First-principles data

Task: estimate the HSE06 result for famatinite-type Cu3SbSe4.
Answer: E_form -0.28 eV atom⁻¹
Experiment gives Cu3SbSe4 (I-42m) a formation enthalpy of -178.6 kJ/mol, or -0.2314 eV/atom (powder, 298 K, EMF).

Q: What does PET-OMat-S (machine-learned potential) give for V_Ti (q = 0) (13-fold site) in Ti3IrCo2 [P4/mmm] (pure-element reservoirs, 24-atom supercell) (remark: doubtful: a label or description may not fit the structure that was computed)?
A: The defect formation energy is 2.20 eV.

Q: What does r2SCAN give for HfZrMoPt [P4mm]?
A: The Pt 5d electron count per atom (filled states) is 8.9 and the EF-referenced center of mass of the occupied Pt 5d partial DOS is -4.00 eV.

Q: What does r2SCAN+rVV10 give for Rb2SrGeBr6 [P2_1/c]?
A: The distance to the convex hull is 44 meV per atom, the cohesive energy of the solid is 3.35 eV atom⁻¹ and the theoretical density is 3.87 g/cm³.